1. Ti4Cr2C5As (P63/mmc, #194), double counting: fixed, bands: r2scan, kelvin: 600: r2SCAN+DMFT at 600 K with a fixed double counting, paramagnetic DMFT-calculated electronic gap of the paramagnet 0.0 eV, maximum persistent local magnetic moment along one axis in the paramagnetic state (DMFT) 0.83 μ_B, largest DMFT instantaneous on-site magnetic moment (z component) 2.11 μ_B
2. C32H34Cl4O6W2 (P-1): r2SCAN+rVV10 average QTAIM charge of W 1.73 e, average QTAIM charge of O -1.20 e, average QTAIM charge of Cl -0.25 e
3. La2Ru2Cu (Immm, #71): r2SCAN meta-GGA average QTAIM charge of La 1.23 e, average QTAIM charge of Ru -1.03 e, average QTAIM charge of Cu -0.39 e
4. beta-Nb2C: HSE06 hybrid DFT electronic density of states near the Fermi level (within about 0.2 eV) 0.324 states/eV per atom
5. PtSi4P4 (P1): HSE06 hybrid DFT calculated maximum gap around the Fermi energy 0.398 eV, calculated ε(lowest unoccupied) − ε(highest occupied) 0.398 eV
6. AuSc4SeS2 (P2/m, #10): r2SCAN meta-GGA ⟨V_Bader⟩(Au) 31.0 Å3, ⟨V_Bader⟩(Sc) 11.0 Å3, ⟨V_Bader⟩(Se) 28.6 Å3, ⟨V_Bader⟩(S) 25.3 Å3
7. Ca3C3S (Cm): r2SCAN meta-GGA NN C–C separation 1.33 Å, d_NN(Ca–C) 2.34 Å, d_NN(Ca–S) 2.82 Å
8. ZrTiMoIr (F-43m, #216): r2SCAN meta-GGA average volume per atom 16.5 Å³ per atom
9. Sr2FeAs2O6 (C2/m): r2SCAN+U V_zz(Sr) 5.36 ×10²¹ V/m², EFG asymmetry (Sr) 0.45, size of the Sr NMR quadrupolar coupling C_Q 39.5 MHz, highest nuclear quadrupole resonance frequency of strontium 6.47 MHz, V_zz(Fe) 12.3 ×10²¹ V/m², EFG asymmetry (Fe) 0.33
10. FeGaRh2O6 (R3, #146): r2SCAN+U average volume per atom 10.3 Å³ per atom
11. HfZrMoRh (F-43m, #216): HSE06 hybrid DFT lowest optical phonon frequency at Γ (imaginary shown as negative) 153.5 cm⁻¹
12. WB2 (R-3m): r2SCAN meta-GGA shear modulus 257 GPa, modulus of elasticity 610 GPa, Poisson's coefficient ν 0.18, mass density 11.9 g/cc, bulk modulus of elasticity 317 GPa, universal elastic anisotropy index 0.62; vs expt.: WB2 (P63/mmc): bulk modulus 349 GPa (powder, ultrasonic); WB2 (hexagonal): density 12.75 g/cm³
13. Ba2NbF8 (Cm, #8): r2SCAN and HSE06 (remark: signs depend on the cell's orientation) piezoelectric charge coefficient d31 1.2 pC/N, piezoelectric charge coefficient d32 3.2 pC/N, piezoelectric charge coefficient d33 -3.1 pC/N, piezoelectric charge coefficient d35 1.1 pC/N
14. Y4GaGeTe2 (P2/m, #10): r2SCAN+rVV10 C11 95.1 GPa, C12 39.3 GPa, C13 50.1 GPa, C22 107 GPa, C23 45.4 GPa, C33 104 GPa
15. ordered PtGe0.5Sn0.5 (Pmmn, #59), (100) face, 11.9 Å thick: SevenNet-l3i5 (machine-learned potential) E_surf 0.74 J m-2
16. HfSiC2 (P63mc): DFT (PBEsol) lowest optical phonon frequency at Γ (imaginary shown as negative) 44.73 cm⁻¹